First-principles data

Formula	Space group	Case	Functional	Remark	Result	experiment
monoclinic Ca2 Np1 O6 Rb2	C2/m	-	r²SCAN+U	-	energy above hull 34 meV/atom; density 4.83 g/cm³	-
ZrVPd6	P4/mmm	-	r2SCAN	-	states at the Fermi level 0.28 per eV per atom	-
monoclinic Cd1 Se2 Zn1	Cm	self-localized electron	r²SCAN+rVV10	no self-trapped carrier was found	trapping energy 0.00 eV	-
LaAl2GaN4	Pmm2	-	PBEsol	-	volume 13 Å³ per atom	-
rock-salt aluminum nitride	-	(210) face, terminated by AlN over AlN, from the bulk band edges	r2SCAN	-	surface electron affinity -0.3 eV	AlN (phase not stated): surface electron affinity 1.9 eV (clean surface, approximate)
orthorhombic Ca2 Ga1 Zn5	Cmcm	-	r2SCAN	-	states at the Fermi level 0.48 per eV per atom	-
Pd(001)–HfO2(110) (polar orthorhombic hafnia type) interface	-	-	r²SCAN+rVV10	this method failed a lab check: a work of adhesion's change between two substrates	work of separation 1.65 J/m²; work of adhesion (at most twice the metal's surface energy) 1.65 J/m²; contact angle 102 degrees	-
rhombohedral Be1 Cd2 Se4 Zn1	R3m	-	r2SCAN	-	volume 24 Å³ per atom	-
triclinic chromium niobate	P-1	-	HSEsol	-	calculated least direct gap 3.02 eV; calculated band gap with spin-orbit coupling 2.95 eV; density 5.57 g/cm³; energy above competing phases 15 meV/atom	CrNbO4 (alloy, P42/mnm): band gap 2.39 eV (UV-vis diffuse reflectance)
orthorhombic Cl4 Mn1 Sn1	Pmn2_1	-	r²SCAN+U+rVV10	-	layer electron affinity 2.81 eV; layer thickness between outermost nuclei 3.47 Å; layer spacing in the crystal 4.37 Å; shortest contact between layers 3.13 Å	-
Ni4N	Pm-3m	-	PBEsol	-	magnetic moment 0.3 μB per atom	-
orthorhombic Au9 Ca2 Zn3	C222	-	r2SCAN	-	mean Bader charge (Ca) 1.48 e; mean Bader charge (Au) -0.52 e; mean Bader charge (Zn) 0.57 e	-